Simulation summary

## orthorhombic Th2S5 (space group Pbcn, #60)
r2SCAN shifted to the HSE06 gap results
n(0): 3.04
ε∞: 9.25
refractive index at a wavelength of 589 nm: 3.42
long-wavelength refractive-index anisotropy: 0.439
double refraction for 589 nm light: 0.735
constringence: 4.5

## C2H10CeCl3O3 (space group P-1)
r2SCAN+rVV10 shifted to the HSE06 gap results
n(0): 1.57
ε∞: 2.46
refractive index at a wavelength of 589 nm: 1.58
long-wavelength refractive-index anisotropy: 0.055
double refraction for 589 nm light: 0.057
constringence: 78

## tetragonal NH4CsI2 (space group I4_1/amd, #141)
r2SCAN shifted to the HSE06 gap with spin–orbit coupling results
n(0): 1.71
ε∞: 2.93
refractive index at a wavelength of 589 nm: 1.75
long-wavelength refractive-index anisotropy: 0.013
double refraction for 589 nm light: 0.014
constringence: 25

## orthorhombic Ca3TeSe2 (space group Immm, #71)
r2SCAN+rVV10 shifted to the HSE06 gap results
n(0): 2.32
ε∞: 5.38
refractive index at a wavelength of 589 nm: 2.45
long-wavelength refractive-index anisotropy: 0.004
double refraction for 589 nm light: 0.010
lowest photon energy with direct absorption coefficient α_dir ≥ 1 μm⁻¹: 3.20 eV

## WMoS4 (space group Amm2)
r2SCAN+rVV10 shifted to the HSE06 gap results
n(0): 3.34
ε∞: 11.2
refractive index at a wavelength of 589 nm: 4.05
long-wavelength refractive-index anisotropy: 0.765
double refraction for 589 nm light: 1.507
lowest photon energy with direct absorption coefficient α_dir ≥ 1 μm⁻¹: 2.15 eV

## tetragonal Rb2K2SI2 (space group I4/mmm, #139)
r2SCAN+rVV10 shifted to the HSE06 gap results
n(0): 1.69
ε∞: 2.86
refractive index at a wavelength of 589 nm: 1.75
long-wavelength refractive-index anisotropy: 0.025
double refraction for 589 nm light: 0.027
lowest photon energy with direct absorption coefficient α_dir ≥ 1 μm⁻¹: 2.64 eV

## C14H10F6N2 (space group P-1)
r2SCAN+rVV10 shifted to the HSE06 gap results
n(0): 1.65
ε∞: 2.71
refractive index at a wavelength of 589 nm: 1.68
long-wavelength refractive-index anisotropy: 0.266
double refraction for 589 nm light: 0.320
constringence: 24

## trigonal Y3SeBr7 (space group P3m1, #156)
r2SCAN+rVV10 shifted to the HSE06 gap results
n(0): 1.96
ε∞: 3.83
refractive index at a wavelength of 589 nm: 2.02
long-wavelength refractive-index anisotropy: 0.061
double refraction for 589 nm light: 0.072
constringence: 21

## Ra4CaS5 (space group R-3m)
r2SCAN+rVV10 shifted to the HSE06 gap results
n(0): 2.11
ε∞: 4.43
refractive index at a wavelength of 589 nm: 2.20
long-wavelength refractive-index anisotropy: 0.009
double refraction for 589 nm light: 0.015
constringence: 16

## tetragonal La5InTe8 (space group I-4, #82)
r2SCAN+rVV10 shifted to the HSE06 gap results
n(0): 3.33
ε∞: 11.1
refractive index at a wavelength of 589 nm: 4.08
long-wavelength refractive-index anisotropy: 0.071
double refraction for 589 nm light: 0.084
lowest photon energy with direct absorption coefficient α_dir ≥ 1 μm⁻¹: 1.72 eV

## orthorhombic CaZn2Ti2O7 (space group Imm2, #44)
r2SCAN shifted to the HSE06 gap results
n(0): 2.04
ε∞: 4.14
refractive index at a wavelength of 589 nm: 2.09
long-wavelength refractive-index anisotropy: 0.072
double refraction for 589 nm light: 0.083
constringence: 29

## hexagonal KAlPH (space group P6_3mc, #186)
r2SCAN shifted to the HSE06 gap results
n(0): 2.21
ε∞: 4.89
refractive index at a wavelength of 589 nm: 2.33
long-wavelength refractive-index anisotropy: 0.231
double refraction for 589 nm light: 0.290
constringence: 13

## orthorhombic IrPSe (space group Pbca, #61)
r2SCAN shifted to the HSE06 gap results
n(0): 3.57
ε∞: 12.8
refractive index at a wavelength of 589 nm: 4.01
long-wavelength refractive-index anisotropy: 0.038
double refraction for 589 nm light: 0.037
lowest photon energy with direct absorption coefficient α_dir ≥ 1 μm⁻¹: 2.58 eV

## trigonal NaSrInCl6 (space group P-31c, #163)
r2SCAN+rVV10 shifted to the HSE06 gap results
n(0): 1.71
ε∞: 2.91
refractive index at a wavelength of 589 nm: 1.73
long-wavelength refractive-index anisotropy: 0.016
double refraction for 589 nm light: 0.017
constringence: 39

## trigonal BaTaSbO6 (space group P-31c, #163)
r2SCAN shifted to the HSE06 gap results
n(0): 1.86
ε∞: 3.47
refractive index at a wavelength of 589 nm: 1.90
long-wavelength refractive-index anisotropy: 0.071
double refraction for 589 nm light: 0.079
constringence: 38

## monoclinic K2AgAuCl6 (space group C2/m, #12)
r2SCAN+rVV10 shifted to the HSE06 gap results
n(0): 2.74
ε∞: 7.48
long-wavelength refractive-index anisotropy: 1.371
double refraction for 589 nm light: 1.481
lowest photon energy with direct absorption coefficient α_dir ≥ 1 μm⁻¹: 1.12 eV

## monoclinic Rb3CeBi2Se6 (space group C2/m, #12)
r2SCAN+rVV10 shifted to the HSE06 gap results
n(0): 2.41
ε∞: 5.81
refractive index at a wavelength of 589 nm: 2.54
long-wavelength refractive-index anisotropy: 0.174
double refraction for 589 nm light: 0.215
lowest photon energy with direct absorption coefficient α_dir ≥ 1 μm⁻¹: 4.24 eV

## triclinic C30H34 (space group P-1, #2)
r2SCAN+rVV10 shifted to the HSE06 gap results
n(0): 1.93
ε∞: 3.74
refractive index at a wavelength of 589 nm: 2.02
long-wavelength refractive-index anisotropy: 0.576
double refraction for 589 nm light: 0.791
lowest photon energy with direct absorption coefficient α_dir ≥ 1 μm⁻¹: 1.45 eV

## monoclinic K5TlF6 (space group C2/m, #12)
r2SCAN shifted to the HSE06 gap with spin–orbit coupling results
n(0): 1.53
ε∞: 2.33
refractive index at a wavelength of 589 nm: 1.55
long-wavelength refractive-index anisotropy: 0.000
double refraction for 589 nm light: 0.001
constringence: 40

## triclinic CuCm2(SO4)2(TeO3)2 (space group P-1, #2)
r2SCAN shifted to the HSE06 gap results
n(0): 1.81
ε∞: 3.26
refractive index at a wavelength of 589 nm: 1.83
long-wavelength refractive-index anisotropy: 0.082
double refraction for 589 nm light: 0.091
constringence: 53

## monoclinic Tl3YBi2Se6 (space group C2/m, #12)
r2SCAN shifted to the HSE06 gap with spin–orbit coupling results
n(0): 3.75
ε∞: 14.0
refractive index at a wavelength of 589 nm: 4.68
long-wavelength refractive-index anisotropy: 0.117
double refraction for 589 nm light: 0.393
lowest photon energy with direct absorption coefficient α_dir ≥ 1 μm⁻¹: 1.26 eV

## rhombohedral Na4LaNp3Se8 (space group R-3m, #166)
r2SCAN+rVV10 shifted to the HSE06 gap results
n(0): 2.48
ε∞: 6.17
refractive index at a wavelength of 589 nm: 2.99
long-wavelength refractive-index anisotropy: 0.332
double refraction for 589 nm light: 0.802
lowest photon energy with direct absorption coefficient α_dir ≥ 1 μm⁻¹: 1.86 eV

## orthorhombic antimony(III) oxide (Sb2O3) (space group P2_12_12_1, #19)
r2SCAN shifted to the HSE06 gap results
n(0): 2.14
ε∞: 4.58
refractive index at a wavelength of 589 nm: 2.23
long-wavelength refractive-index anisotropy: 0.029
double refraction for 589 nm light: 0.038
constringence: 18
experiment: Sb2O3 (Fd-3m): refractive index = 2.087 (at 589 nm); Sb2O3 (valentinite, Pccn): size of the birefringence = 0.17 (single crystal)

## hexagonal Rb5AgAs2 (space group P6_3/mmc, #194)
r2SCAN+rVV10 shifted to the HSE06 gap results
n(0): 2.46
ε∞: 6.04
refractive index at a wavelength of 589 nm: 3.14
long-wavelength refractive-index anisotropy: 0.455
double refraction for 589 nm light: 1.220
lowest photon energy with direct absorption coefficient α_dir ≥ 1 μm⁻¹: 1.53 eV

## NaSrCeBr6 (space group P-31c)
r2SCAN+U shifted to the HSE06 gap results
n(0): 1.66
ε∞: 2.74
refractive index at a wavelength of 589 nm: 1.68
long-wavelength refractive-index anisotropy: 0.011
double refraction for 589 nm light: 0.011
constringence: 49

## trigonal BiCrPaO6 (space group P-31c, #163)
r2SCAN shifted to the HSE06 gap results
n(0): 2.47
ε∞: 6.09
refractive index at a wavelength of 589 nm: 2.51
long-wavelength refractive-index anisotropy: 0.330
double refraction for 589 nm light: 0.445
lowest photon energy with direct absorption coefficient α_dir ≥ 1 μm⁻¹: 1.69 eV

## tetragonal Ac2O2Te (space group I4/mmm, #139)
r2SCAN shifted to the HSE06 gap with spin–orbit coupling results
n(0): 2.37
ε∞: 5.61
refractive index at a wavelength of 589 nm: 2.51
long-wavelength refractive-index anisotropy: 0.110
double refraction for 589 nm light: 0.175
lowest photon energy with direct absorption coefficient α_dir ≥ 1 μm⁻¹: 2.77 eV

## monoclinic PaTiCl6 (space group C2/m, #12)
r2SCAN+U+rVV10 shifted to the HSE06 gap results
n(0): 1.90
ε∞: 3.60
refractive index at a wavelength of 589 nm: 1.99
long-wavelength refractive-index anisotropy: 0.180
double refraction for 589 nm light: 0.294
lowest photon energy with direct absorption coefficient α_dir ≥ 1 μm⁻¹: 2.78 eV

## monoclinic Mg(ClO3)2·2H2O (space group P2_1/c, #14)
r2SCAN+rVV10 shifted to the HSE06 gap results
n(0): 1.61
ε∞: 2.60
refractive index at a wavelength of 589 nm: 1.63
long-wavelength refractive-index anisotropy: 0.148
double refraction for 589 nm light: 0.155
constringence: 61

## C22H22O4 (space group P-1)
r2SCAN+rVV10 shifted to the HSE06 gap results
n(0): 1.80
ε∞: 3.23
refractive index at a wavelength of 589 nm: 1.87
long-wavelength refractive-index anisotropy: 0.493
double refraction for 589 nm light: 0.606
constringence: 12

## K4La3PrS8 (space group R-3m)
r2SCAN+rVV10 shifted to the HSE06 gap results
n(0): 2.15
ε∞: 4.61
refractive index at a wavelength of 589 nm: 2.25
long-wavelength refractive-index anisotropy: 0.118
double refraction for 589 nm light: 0.146
constringence: 14

## Cs2PbCrBr6 (space group I4/mmm)
r2SCAN+U+rVV10 shifted to the HSE06 gap results
n(0): 2.02
ε∞: 4.09
refractive index at a wavelength of 589 nm: 2.22
long-wavelength refractive-index anisotropy: 0.129
double refraction for 589 nm light: 0.316
lowest photon energy with direct absorption coefficient α_dir ≥ 1 μm⁻¹: 1.55 eV